Calculated properties

GeSi7 (P-43m, cubic) by r²SCAN → mean atomic volume 20 Å^3/atom
PdIrTeO6 (P-31c) by r²SCAN → mean atomic volume 12 Å^3/atom
1T-Se2Ti (P-3m1, trigonal), under uniaxial strain of +1.5% in the [11-20] direction by rev-vdW-DF2 → mean atomic volume 22 Å^3/atom [experimental value: unstrained Se2Ti (P-3m1): volume = 21.80 Å³/atom (diffraction)]
Cs3NaS8W2 (P-3m1, trigonal) by HSE06+D3 → mean atomic volume 30 Å^3/atom
MoIr4Al5 (P4/mmm) by HSEsol → mean atomic volume 13 Å^3/atom
NaMgZnAlS4 (I-4) by r²SCAN → mean atomic volume 22 Å^3/atom
C2Cr2La (Fddd, orthorhombic) by r²SCAN → mean atomic volume 13 Å^3/atom
GaMn3Ru4 (Pmmm, orthorhombic) by r²SCAN → mean atomic volume 13 Å^3/atom